hexagonal delafossite ScCuO2, +0.75% strain applied along the [0001] axis
functional: GGA-PBEsol
effective mass of electrons: 1.05 m_e

CuBC4N4 (space group P-43m, cubic)
functional: r²SCAN
D_calc: 1.90 g cm⁻³
E_compound − E_competing phases: 492 meV atom⁻¹
cohesive energy of the solid: 5.76 eV/atom
observed: density 1.94 g/cm³ (experimental density, not X-ray)

YCu6Sb (space group P4/mmm, tetragonal)
functional: GGA-PBEsol
minimum optical phonon frequency ω_min at the Γ point (imaginary modes negative): -42.81 1/cm

C24H12Cl4N4O2S8 (space group P-1, triclinic)
functional: r2SCAN+rVV10
shortest H–N bond length: 1.04 Å
shortest C–H bond length: 1.08 Å
shortest C–O bond length: 1.26 Å
shortest C–N bond length: 1.33 Å
C–C nearest-neighbor distance: 1.34 Å
shortest C–Cl bond length: 1.72 Å

MoO3Cl (space group P1)
functional: r2SCAN+rVV10
energy above the convex hull: 86 meV atom⁻¹
cohesive energy of the solid: 4.80 eV/atom
D_calc: 3.39 g cm⁻³

CrNiIr2 (space group Pmmm, orthorhombic)
functional: r2SCAN+SOC
m_orb(Cr) for M ∥ c: 0.079 μB
orbital moment μL of Cr for b-axis magnetisation: 0.026 μB
orbital moment μL of Ni for b-axis magnetisation: 0.039 μB

FeRh2IrO8 (space group Cmmm, orthorhombic)
functional: r2SCAN+U
max. atomic-sphere spin moment ms: 3.90 μB

Mn2Ti3N5 (space group C2/m)
functional: r²SCAN
ΔHf: -1.34 eV/atom

Ca2NiCu3Ge4 (space group P-4m2, tetragonal)
functional: r²SCAN
imaginary part of the interband dielectric function at 3 eV: 8.3
imaginary part of the interband dielectric function at 5 eV: 8.8

Hf2(CN2)N2 (space group P-3m1, trigonal), Li interstitial, in equilibrium with the host's decomposition products
functional: r2SCAN with HSE06 band edges
remark: further charges may be stable
energy of formation for net charge +1 with the electron chemical potential at the VBM: -0.21 eV

Y4CTeSe2 (space group P2/m, monoclinic)
functional: r²SCAN
reflectance (λ = 450 nm): 22 %
reflectance (λ = 550 nm): 30 %
reflectance (λ = 633 nm): 25 %
reflectance (λ = 650 nm): 25 %

CoNi2Ga2Ge (space group Cmcm, orthorhombic)
functional: r²SCAN
bulk modulus B0: 157 GPa

Cs2MnAuBr6 (space group I4/mmm, tetragonal)
functional: r2SCAN+U+rVV10
energy above the convex hull: 63 meV atom⁻¹
D_calc: 5.19 g cm⁻³
ΔEf with SOC: -1.265 eV/atom

Fm-3m Al(110) on Fddd Sc2Te3(001)
functional: r2SCAN+rVV10 with HSE06 band edges
remark: this method failed a lab check: a barrier's change between two metals on one substrate
ΦBn: 0.17 eV
ΦBp: 0.16 eV

BaAuBi (space group I41md, tetragonal)
functional: r2SCAN+rVV10
plasmonic FOM (−Re ε/Im ε) at 633 nm: 0.13
absorptance averaged over the solar spectrum in the opaque limit: 54 %
visible light transmission (VLT) through a 10 nm film: 36 %
hyperbolic bandwidth: 0.00 eV
average interband dielectric loss factor ε″ over the 800–2500 nm band: 13

ScAlN2 (space group P4/mmm), at 4.5 GPa
functional: r²SCAN
minimum optical phonon frequency ω_min at the Γ point (imaginary modes negative): 180.9 1/cm

RbPbSbCl6 (space group P312, trigonal)
functional: BLYP
remark: doubtful: it includes the strain energy of another functional's geometry
ΔHf: -1.30 eV/atom

MgTi2(PO4)3 (space group R-3c, rhombohedral), (11-26) surface, terminated by O over O and 4 O, from the bulk band edges
functional: r²SCAN
E_vac − E_VBM: 4.69 eV

LaTaO4 (space group Pbca, orthorhombic)
functional: rev-vdW-DF2
effective mass of electrons: 0.53 m_e

B2 TmAu
functional: HSE06+D3
volume per atom: 20.9 Å³ per atom
observed: volume 21.73 Å³/atom (diffraction)

Ba4ZrO6 (space group R-3c, rhombohedral)
functional: r²SCAN
upper limit of the phonon spectrum: 576 1/cm
phonon band center: 228 1/cm
Debye temperature from the mean phonon frequency: 438 K
width of the largest phonon bandgap: 45 1/cm
ZPE: 42.5 meV atom⁻¹
specific heat capacity at constant volume cV (T = 298 K): 0.328 J/(g K)

cuprite Cu2O, (111) biaxial strain, ε = -1.5%
functional: SCAN+rVV10
E_strained − E_unstrained: 0.634 meV atom⁻¹
mean in-plane stress (negative in compression): 0.017 GPa

RbLi2Mg2F7 (space group I4/mmm)
functional: r2SCAN+SOC
VB spin splitting: 0.00 meV
linear spin-splitting coefficient for holes: 0.00 eV Å
conduction-band spin splitting Δc: 0.00 meV
SOC-induced spin-splitting parameter α (conduction band): 0.00 eV Å

ScIr2Al (space group Fm-3m, cubic)
functional: MS2
electronic DOS in a window of about ±0.2 eV centered on the Fermi energy: 0.069 states/eV per atom

PtSe2 on phosphorene
functional: r2SCAN+rVV10 with HSE06 band edges
conduction band lineup (PtSe2 measured from phosphorene): -0.228 eV

Cu2Ga2STe3 (space group C2, monoclinic)
functional: GGA-PBEsol
effective mass of electrons: 0.06 m_e

BaMoO4 (space group I41/a, tetragonal), at a pressure of 16 GPa
functional: PET-MAD-S 1.6 (machine-learned potential)
elastic constant C44: 31.26 GPa
Poisson's ratio νH in the Hill approximation: 0.427
polycrystalline P-wave velocity: 4.993 km s⁻¹
transverse sound velocity vt of the polycrystalline aggregate: 1.777 km s⁻¹
Debye temperature ΘD from the average sound velocity: 249.3 K

BaCaZnTe3 (space group Cmcm, orthorhombic)
functional: GGA-PBEsol
effective mass of electrons: 0.35 m_e

LiYCu2As2 (space group P-3m1, trigonal)
functional: r²SCAN
abs. cross section per particle volume (small sphere in water, 400–700 nm): 12 μm²/μm³
abs. cross section per particle volume (small sphere in water, 700–1350 nm): 3.4 μm²/μm³

Ba3Sr3As4P2 (space group P-62m, hexagonal), 300 K
functional: r2SCAN+rVV10
frequency at 50% cumulative lattice thermal conductivity: 45 1/cm
frequency at 90% cumulative lattice thermal conductivity: 100 1/cm

cubic Cs2SnBr6, 300 K
functional: r2SCAN+rVV10
phonon frequency below which 50% of the heat is carried for a grain size of 100 nm: 28 1/cm
phonon frequency below which 90% of the heat is carried for a grain size of 100 nm: 104 1/cm

Zn5Cu4 (space group I4/mmm), at 8 GPa
functional: HSEsol
volume per atom: 12.0 Å³ per atom